With r2SCAN, we obtain for the (100) facet of orthorhombic Ca2Cu2Ga [Immm] a WF of 2.1 eV.

With r2SCAN, we obtain for MgAl3 [Pm-3m] an electric field gradient (EFG) V_zz at magnesium nuclei of 0.00 ×10²¹ V/m², an electric field gradient (EFG) V_zz at aluminum nuclei of 0.22 ×10²¹ V/m², an Al-site field-gradient asymmetry parameter of 0.00, an absolute value of the nuclear quadrupole coupling constant of aluminum of 0.789 MHz and a position of the highest-frequency peak in the aluminum NQR spectrum of 0.237 MHz.

Calculations on tetragonal Ag3TlGa2Se6 [I-4] with r2SCAN+D3(BJ) (remark: doubtful: it includes the strain energy of another functional's geometry) yield an E_f of -0.4 eV per atom.

With PBEsol+DMFT at 600 K, we obtain for cubic CaMo2O4 [Fd-3m] a fraction of states at the poorer edge of the gap from a single magnetic species in dynamical mean-field theory of 83 %.

Calculations on RaCuCmS3 [Cmcm] with r2SCAN+rVV10 yield a distance to the convex hull of 0.0 meV atom⁻¹, a cohesive energy (E_coh) of 5.09 eV per atom, a volumetric mass density of 7.21 g/cm3, a M_tot of 0.00 μB per formula unit and a ΔE_f with SOC of -1.879 eV per atom.

Calculations on orthorhombic MnNiP2 [Pmc2_1] (nonmagnetic calculation) with r2SCAN yield a volumetric mass density of 6.30 g/cm3, a cohesive energy (E_coh) of 4.10 eV per atom and a total density of states (TDOS) at E_F of 0.712 per eV per atom.

With r2SCAN+rVV10, we obtain for tetragonal Cu2CdGeTe4 [I-42m] a distance to the convex hull of 13 meV atom⁻¹, a cohesive energy (E_coh) of 3.16 eV per atom, a volumetric mass density of 6.06 g/cm3 and a ΔE_f with SOC of -0.193 eV per atom. When Cu2CdGeTe4 (I-42m) is measured, the density is 6.05 g/cm³ (tetragonal).

Calculations on monoclinic Na3Cd2AuO6 [C2/m] with r2SCAN yield a distance to the convex hull of 0.0 meV atom⁻¹, a cohesive energy (E_coh) of 3.33 eV per atom, a volumetric mass density of 6.50 g/cm3 and a ΔE_f with SOC of -1.188 eV per atom.

With r2SCAN, we obtain for orthorhombic Sc3Ni2Zn9 [Immm] a nearest-neighbour spacing d(Zn–Zn) of 2.47 Å, a shortest Ni–Zn distance of 2.49 Å, a shortest Sc–Ni distance of 2.66 Å and a shortest Sc–Zn distance of 2.91 Å.

With r2SCAN, we obtain for Ba21Al40 [P31m] a nearest-neighbour spacing d(Al–Al) of 2.64 Å and a shortest Ba–Al distance of 3.48 Å.

With r2SCAN+rVV10, we obtain for In(101) bonded to N-terminated Ta2N(−12−11) a work of separation (WoS) of 1.85 J/m2, a W_adh (upper limit 2 × metal surface energy) of 1.03 J/m2, an angle of contact of 0 ° and an interfacial separation of 1.68 Å.

With a dielectric-dependent hybrid+SOC, we obtain for BaZr0.5Ti0.5O3/Ba0.5Pb0.5Zr0.75Ti0.25O3 on BaZrO3(001) a valence band lineup (BaZr0.5Ti0.5O3 measured from Ba0.5Pb0.5Zr0.75Ti0.25O3) of -0.428 eV, a calculated bandgap of BaZr0.5Ti0.5O3 of 3.89 eV and a calculated bandgap of Ba0.5Pb0.5Zr0.75Ti0.25O3 of 3.57 eV.

With r2SCAN, we obtain for orthorhombic Mn4AuZnN2 [Amm2] a ρλ along the worst axis of 97.1 ×10⁻¹⁶ Ω m².

With r2SCAN, we obtain for tetragonal ZrCo2Zn [P4/mmm] an average net Bader charge per Zr atom of 1.39 e, an average net Bader charge per Co atom of -0.62 e and an average net Bader charge per Zn atom of -0.16 e.

With r2SCAN with HSE06 band edges, we obtain for H at an interstitial site in tetragonal ordered BeTe0.6Se0.4 [I-4m2] (under the most favorable growth conditions for the defect) a defect formation energy at mid-gap of 1.88 eV.

With r2SCAN+rVV10 with HSE06 band edges, we obtain for the S vacancy in orthorhombic Nb2PS10 [P2_12_12] (4c site (0.17, 0.11, 0.6)) (remark: From another starting structure this defect rearranged the whole cell, so a lower form exists, its energies are upper limits, and its levels may be wrong) a PL FWHM (300 K, hole capture, initial charge -1) of 0.19 eV.

With HSE06, we obtain for the (100) facet of cubic NaBa2ReO6 [Fm-3m] (half a plane of Ba termination above O, from the bulk band edges) an E_vac − E_CBM of 1.6 eV.

Calculations on half-Heusler TiIrSb [F-43m] (+2.4% uniaxial strain along [110]) with DD-RSH-CAM yield a calculated minimum direct energy gap of 2.240 eV. Experiment gives unstrained TiIrSb (F-43m) a smallest direct gap of 2.4 eV (powder, diffuse reflectance).

With r2SCAN, against HSE06's band edges, we obtain for Co at an interstitial site in cubic GaN an E_C − E_D of 0.07 eV and a deepest defect transition level, from the nearer of the VBM and CBM of 1.40 eV.

Calculations on Cu3Au-type NbIr3(111) on top of rhombohedral AlF3(0001) with r2SCAN+rVV10 yield a closest atomic contact across the interface of 2.08 Å and an interfacial dipole energy of -2.17 eV.

With PET-OMat-S (machine-learned potential), we obtain for Ta3NbPt [Cm] a speed of sound (shear waves, polycrystal) of 2.050 km/s and a θ_D from the mean sound velocity of 263.6 K.

Calculations on trigonal Y2AgAu3 [P-3m1] with r2SCAN yield a Fermi-level DOS projected onto Y 4d orbitals (per eV per Y atom) of 0.84, a Fermi-level DOS projected onto Ag 4d orbitals (per eV per Ag atom) of 0.048 and a Fermi-level DOS projected onto Au 5d orbitals (per eV per Au atom) of 0.065.

Calculations on Pd5TlAs [P4/mmm] with PBEsol+SOC yield an unscreened plasma frequency of 3.1 eV, an rms Fermi velocity of 0.64 ×10⁶ m/s, a ħω_ln of 13 meV, a coupling-weighted RMS phonon energy of 15 meV, a product λ⟨ω²⟩ of electron-phonon coupling strength and mean-square phonon energy of 25 meV² and a median phonon energy weighted by α²F(ω)/ω of 13 meV.

With r2SCAN+rVV10, we obtain for orthorhombic Si2Se [Cmcm] an electric field gradient (EFG) V_zz at selenium nuclei of -40.2 ×10²¹ V/m² and a Se-site field-gradient asymmetry parameter of 0.44.